Calculations on Mo4Ta [R-3m, #166] with MACE-MPA-0 (machine-learned potential) yield a volume of 16 Å³ per atom. In the lab, Ta2Mg4O9 (P-3c1) shows a highest zone-centre phonon of 823 cm⁻¹ (powder, 84 K, Raman scattering). With DFT-r2SCAN, we obtain for corundum-type Ta2Mg4O9 (remark: without LO-TO splitting) a top optical phonon of 818 cm⁻¹. Calculations on A15 RhCr3 (+1% biaxial (001) strain at constant perpendicular cell length) with DFT (LDA) yield a density of states within about 0.2 eV of the Fermi level of 1.683 states/eV per atom. Calculations on AuNiMn [Cmcm, #63] with DFT-r2SCAN yield a field gradient Vzz (Mn) of -0.84 ×10²¹ V/m², a quadrupole coupling size (Mn) of 6.70 MHz, a highest NQR line (Mn) of 1.89 MHz, a field gradient Vzz (Ni) of -1.43 ×10²¹ V/m² and a field gradient's asymmetry (Ni) of 0.07.